Computed values

Mn3Au (space group #225) by r2SCAN meta-GGA => largest atomic magnetic moment 4.05 μ_B, net magnetization 0.79 T, abs((N_↑ − N_↓)/(N_↑ + N_↓)) at EF 7 %, energy gain of the FM state over the most stable alternative spin configuration -205.2 meV per magnetic atom
Mn2Co5Be (space group #38) by r2SCAN meta-GGA => largest atomic magnetic moment 3.11 μ_B, net magnetization 1.90 T, abs((N_↑ − N_↓)/(N_↑ + N_↓)) at EF 44 %, energy gain of the FM state over the most stable alternative spin configuration 104 meV per magnetic atom
NiNb2O6 (space group P42/mnm) by r2SCAN meta-GGA => largest atomic magnetic moment 1.64 μ_B, net magnetization 0.00 T, energy gain of the FM state over the most stable alternative spin configuration -8 meV per magnetic atom
Gd3O(CO3)3(OH) (space group #159) by r2SCAN meta-GGA (remark: the magnetic order is undecided) => largest atomic magnetic moment 6.82 μ_B, net magnetization 0.00 T, energy gain of the FM state over the most stable alternative spin configuration 0.0 meV per magnetic atom
Au2ScCrS4 (space group #15) by r2SCAN meta-GGA => largest atomic magnetic moment 2.76 μ_B, net magnetization 0.00 T, energy gain of the FM state over the most stable alternative spin configuration -4 meV per magnetic atom
Ca11CuCo8Ge12O48 (space group C2) by r²SCAN+U => largest atomic magnetic moment 0.68 μ_B, net magnetization 0.00 T, energy gain of the FM state over the most stable alternative spin configuration -7 meV per magnetic atom
ScTi (space group Pbcm) by r2SCAN meta-GGA => largest atomic magnetic moment 0.63 μ_B, net magnetization 0.00 T, abs((N_↑ − N_↓)/(N_↑ + N_↓)) at EF 0.00 %, energy gain of the FM state over the most stable alternative spin configuration -20 meV per magnetic atom
MgMn5O8 (space group #119) by r²SCAN+U (remark: the magnetic order is undecided) => largest atomic magnetic moment 4.01 μ_B, net magnetization 0.37 T, energy gain of the FM state over the most stable alternative spin configuration -43 meV per magnetic atom
GdLu2Al5O12 (space group #122) by r²SCAN+rVV10 (remark: the magnetic order is undecided) => largest atomic magnetic moment 6.87 μ_B, net magnetization 0.38 T, energy gain of the FM state over the most stable alternative spin configuration 0.0 meV per magnetic atom
KSr2Ni2O6 (space group C2/c) by r²SCAN+U => largest atomic magnetic moment 1.95 μ_B, net magnetization 0.00 T, energy gain of the FM state over the most stable alternative spin configuration -5 meV per magnetic atom
MnFe3PTe2Cl2 (space group Pc) by r2SCAN meta-GGA (remark: the magnetic order is undecided) => largest atomic magnetic moment 4.45 μ_B, net magnetization 0.00 T, energy gain of the FM state over the most stable alternative spin configuration -33 meV per magnetic atom
Cu5Zr12N18 (space group #189) by r2SCAN meta-GGA (remark: the magnetic order is undecided) => largest atomic magnetic moment 0.12 μ_B, net magnetization 0.02 T
Ni4N (space group Pm-3m) by DFT (PBEsol) => largest atomic magnetic moment 0.64 μ_B, net magnetization 0.32 T, abs((N_↑ − N_↓)/(N_↑ + N_↓)) at EF 40 %, energy gain of the FM state over the most stable alternative spin configuration 33 meV per magnetic atom
NaCu3Ti4O12 (space group #65) by r2SCAN meta-GGA => largest atomic magnetic moment 0.66 μ_B, net magnetization 0.00 T, abs((N_↑ − N_↓)/(N_↑ + N_↓)) at EF 0.00 %, energy gain of the FM state over the most stable alternative spin configuration -10 meV per magnetic atom
VTcSi (space group P-62m) by r2SCAN meta-GGA => largest atomic magnetic moment 0.90 μ_B, net magnetization 0.00 T, abs((N_↑ − N_↓)/(N_↑ + N_↓)) at EF 0.00 %, energy gain of the FM state over the most stable alternative spin configuration -6 meV per magnetic atom
BaGd2O4 (space group #62) by r2SCAN meta-GGA => largest atomic magnetic moment 6.85 μ_B, net magnetization 0.00 T, energy gain of the FM state over the most stable alternative spin configuration -3 meV per magnetic atom
SrCo2Nb2O8 (space group #142) by r²SCAN+U => largest atomic magnetic moment 2.59 μ_B, net magnetization 0.00 T, energy gain of the FM state over the most stable alternative spin configuration -8 meV per magnetic atom
delafossite AgNiO2 (space group #166) by r2SCAN meta-GGA (remark: the magnetic order is undecided) => largest atomic magnetic moment 0.98 μ_B, net magnetization 0.26 T, abs((N_↑ − N_↓)/(N_↑ + N_↓)) at EF 100 %, energy gain of the FM state over the most stable alternative spin configuration 1 meV per magnetic atom [measured: AgNiO2 (2H delafossite, charge-ordered tripled cell, P6322): ordered moment 1.552 μB (for Ni, 4 K, neutron powder diffraction)]
Mn2CuAl3 (space group #65) by r2SCAN meta-GGA (remark: the magnetic order is undecided) => largest atomic magnetic moment 3.08 μ_B, net magnetization 0.00 T, abs((N_↑ − N_↓)/(N_↑ + N_↓)) at EF 0.00 %, energy gain of the FM state over the most stable alternative spin configuration -2 meV per magnetic atom